First-principles data

| Formula | Symmetry | System | measured | Method | Volume [Å³ per atom] |
|---|---|---|---|---|---|
| BaSCl | Immm, no. 71 | - | - | r2SCAN+rVV10 | 31.9 |
| PtTe | R-3m | - | volume = 22.65 Å³/atom (diffraction) | r2SCAN+D4 | 23.0 |
| CrTiCl6 | C2/c, no. 15 | - | - | r2SCAN+U+rVV10 | 23.4 |
| La3MgNi2 | P4/mmm, no. 123 | - | - | r2SCAN | 25.3 |
| α-copper gallium oxide | - | - | volume = 11.32 Å³/atom (diffraction) | r2SCANh | 10.8 |
| Sc5Mg2Cu2In | P4/mbm, no. 127 | - | - | r2SCAN | 21.8 |
| Ti2Ru4Ni2AlSi3 | I4mm, no. 107 | - | - | PBEsol | 12.7 |
| CdZn3Se2Te2 | Pm, no. 6 | (010) plane strained biaxially by -2.4% | - | SOGGA | 25.6 |
| Hg2Zn3S2Te3 | R3m, no. 160 | (10-10) plane strained biaxially by -0.5% | - | HSE06 | 27.5 |
| Lu4Ti2MgZnN2 | I4/mmm, no. 139 | - | - | PBEsol | 17.7 |
| LaScTeO6 | P-31c, no. 163 | - | - | r2SCAN | 14.1 |
| Zr2AgAl | P4/mmm | - | - | r2SCAN+rVV10 | 19.2 |